First-principles data

* sodium chloride: r²SCAN average volume per atom 21.7 Å3/atom; vs observed: volume 22.43 Å³/atom (diffraction)
* TlPaO3 (Pm-3m): r²SCAN average volume per atom 16.8 Å3/atom
* MgCu2Al (P3m1): r²SCAN average volume per atom 14.2 Å3/atom
* fluorite-type barium fluoride: WC average volume per atom 19.6 Å3/atom; vs observed: volume 19.86 Å³/atom (diffraction)
* Lu2NBr2 (P-3m1): r2SCAN+rVV10 average volume per atom 20.7 Å3/atom
* TaVMoP3 (P-6): PET-OMAD-S (machine-learned potential) average volume per atom 14.1 Å3/atom
* CrGeO3 (P21/c): r2SCAN+U average volume per atom 9.7 Å3/atom
* TiMo3 (Cmmm): PET-MAD-S 1.6 (machine-learned potential) average volume per atom 15.8 Å3/atom
* AgCuAl2 (P3m1): r²SCAN average volume per atom 15.1 Å3/atom
* RbCdAs (P4/nmm): HSEsol average volume per atom 28.6 Å3/atom
* Tl2AgCoF6 (Fm-3m): r²SCAN average volume per atom 15.1 Å3/atom
* TaNb4MoAl2 (P-4m2): r2SCAN+rVV10 average volume per atom 16.9 Å3/atom
* potassium tetrafluoroargentate(III) (I4/mcm): GGA-PBEsol average volume per atom 16.6 Å3/atom; vs observed: volume 16.46 Å³/atom (diffraction)
* B1 sodium iodide, biaxially strained by +1% in the (111) plane: GGA-PBE average volume per atom 35.8 Å3/atom; vs observed: unstrained NaI (Fm-3m): volume 33.90 Å³/atom (diffraction)
* CaZn2Sb2 (P-3m1), biaxially strained by -0.5% in the (0001) plane: r2SCAN+D4 average volume per atom 25.0 Å3/atom; vs observed: unstrained CaZn2Sb2 (P-3m1): volume 25.50 Å³/atom (diffraction)
* SrBi2Te4 (R-3m): r2SCAN+rVV10 average volume per atom 35.8 Å3/atom
* Fe2PtBr8 (C2/m): r2SCAN+U+rVV10 average volume per atom 30.9 Å3/atom
* Co2Be9Si (P-4m2): r²SCAN average volume per atom 8.1 Å3/atom
* Cs3IO5 (Cmcm): HSE average volume per atom 22.8 Å3/atom
* NaLiS2O7 (P1): r²SCAN average volume per atom 13.7 Å3/atom
* Os2Sb3AsTe2 (P-1): r2SCAN+rVV10 average volume per atom 24.4 Å3/atom
* AlBN2 (R3m): PET-OMAD-S (machine-learned potential) average volume per atom 8.2 Å3/atom
* MnCrSe2 (Pmc21): r2SCAN+rVV10 average volume per atom 23.9 Å3/atom
* Bi2O2S (P-3m1): PET-OMat-S+D3(BJ) (machine-learned potential) average volume per atom 18.3 Å3/atom
* elpasolite Rb2NaAlF6: r²SCAN average volume per atom 14.2 Å3/atom
* Cs3VO3Se (R3c): r2SCAN+rVV10 average volume per atom 28.1 Å3/atom
* BaSb2Te4 (P4/mmm): r2SCAN+rVV10 average volume per atom 34.6 Å3/atom
* zinc-blende ZnS (F-43m): Stillinger-Weber (force field) average volume per atom 19.7 Å3/atom; vs observed: volume 19.84 Å³/atom (diffraction)
* InGa2As3 (I-4m2): GFN1-xTB (tight binding) average volume per atom 24.5 Å3/atom
* nitrosyl bromide (Pnma): HSE06+D3 average volume per atom 23.3 Å3/atom
* AlTeI (P21/m): r2SCAN+rVV10 average volume per atom 36.5 Å3/atom
* PbTiS3 (P4mm): MACE-MPA-0 (machine-learned potential) average volume per atom 24.8 Å3/atom